| Crystal | Symmetry | Case | Theory | RPBE equilibrium volume [Å³ per atom] | ΔE<sub>f</sub> (RPBE) [eV atom⁻¹] | measured |
|---|---|---|---|---|---|---|
| hexagonal Au | #194 | compare: elements | RPBE | 20.70 | 0.054 | Au (Fm-3m): volume = 16.96 Å³/atom (diffraction) |